Calculated properties

Calculations on Nb1 Sc1 Se4 (#12) with PBEsol yield a softest optical mode frequency at q = 0 (negative if unstable) of -61.44 cm-1.
Calculations on MnAlSn (Pnma) (-1.6% biaxial strain in the (001) plane) with PET-OMat-S (machine-learned potential) yield a softest optical mode frequency at q = 0 (negative if unstable) of 84.29 cm-1.
With PBEsol, we obtain for Hg1 N2 (#12) a softest optical mode frequency at q = 0 (negative if unstable) of -25.71 cm-1.
With rVV10, we obtain for Ga1 P1 Se4 (#112) (at 0.5 GPa) a softest optical mode frequency at q = 0 (negative if unstable) of 43.51 cm-1.
Calculations on ferroelectric LiTaO3 (R3c) (-0.8% biaxial strain in the (10-10) plane) with r2SCAN yield a softest optical mode frequency at q = 0 (negative if unstable) of 145.4 cm-1, a mean electronic dielectric constant ε∞ of 4.646 and a directionally averaged long-wavelength refractive index of 2.155. When unstrained LiTaO3 (R3c) is measured, the electronic permittivity is 4.497 (single crystal, in the basal plane, 300 K, polarized infrared reflectivity) and the refractive index is 2.18 (single crystal, at 633 nm, listed as n0).
Calculations on Lu1 Mg2 Sr1 (#123) with PBEsol yield a softest optical mode frequency at q = 0 (negative if unstable) of 80.14 cm-1.
Calculations on La1 Mg1 P2 Pt2 (#164) (on the lattice of MgLaNi2P2) with HSEsol yield a softest optical mode frequency at q = 0 (negative if unstable) of 84.07 cm-1.
Calculations on Ag2 Au3 Sn1 (#155) with HSE06 yield a softest optical mode frequency at q = 0 (negative if unstable) of 47.07 cm-1.
Calculations on Ge2 Si5 Sn1 (#25) (-3.6% biaxial strain in the (100) plane, other dimensions held) with PET-OMat-S (machine-learned potential) yield a softest optical mode frequency at q = 0 (negative if unstable) of 57.58 cm-1.
With r2SCAN, we obtain for Cu1 Pt1 (#129) a softest optical mode frequency at q = 0 (negative if unstable) of 86.59 cm-1.
Calculations on LiRh2Mg (Fm-3m) with optB86b-vdW yield a softest optical mode frequency at q = 0 (negative if unstable) of 118.8 cm-1.
Calculations on CuAu-type copper indium sulfide (+3% biaxial strain in the (100) plane) with LDA yield a softest optical mode frequency at q = 0 (negative if unstable) of 70.92 cm-1.
With PBEsol, we obtain for Sr4 Te3 (#166) (at 1.5 GPa) a softest optical mode frequency at q = 0 (negative if unstable) of 41.67 cm-1.
With PBEsol, we obtain for MgSiO3 post-perovskite (Cmcm) a softest optical mode frequency at q = 0 (negative if unstable) of 207.5 cm-1, a mean electronic dielectric constant ε∞ of 3.426 and a directionally averaged long-wavelength refractive index of 1.851. Measurements on MgSiO3 (Pbca) find an electronic permittivity of 2.66 (along c, 60 K, polarised infrared reflectance). Measurements on MgSiO3 (clinoenstatite) find a refractive index of 1.66 (at 589 nm, single value).
Calculations on Al2 As3 Ga2 P1 (#42) with r2SCAN+D4 yield a softest optical mode frequency at q = 0 (negative if unstable) of 96.52 cm-1, a mean electronic dielectric constant ε∞ of 9.281 and a directionally averaged long-wavelength refractive index of 3.046.
Calculations on Co2 Ge1 Zn2 (#164) (-1.6% uniaxial strain along [11-20]) with PBEsol yield a softest optical mode frequency at q = 0 (negative if unstable) of 119.1 cm-1.